DFT (r2SCAN) predicts that Ba6CmO8 (Fm-3m) has a formation energy of -2.82 eV atom⁻¹.
RPA@r2SCAN gives Pt₂AgGa₂ (P3̄m1) a formation energy of -0.41 eV atom⁻¹.
r2SCAN+rVV10 gives K₃Pb₂NbS₆ (C2/m) a formation energy of -1.15 eV atom⁻¹.
DFT (LDA) gives AlB2-type uranium diboride a formation energy of -0.56 eV atom⁻¹. In the lab, it shows a formation enthalpy of -0.5681 eV/atom (298.15 K, fluorine combustion calorimetry).
DFT (r2SCAN) gives BaSr₃AsSe₂I (Pm) a formation energy of -2.01 eV atom⁻¹.
DFT (r2SCAN) gives Ta₄W (I4/m) a formation energy of -0.05 eV atom⁻¹.
PET-OMat-S (machine-learned potential) gives CoNiIn₆ (P4/mmm) a formation energy of 0.06 eV atom⁻¹.
DFT (r2SCAN) gives YPd₄Au₂ (I4/mmm) a formation energy of -0.50 eV atom⁻¹.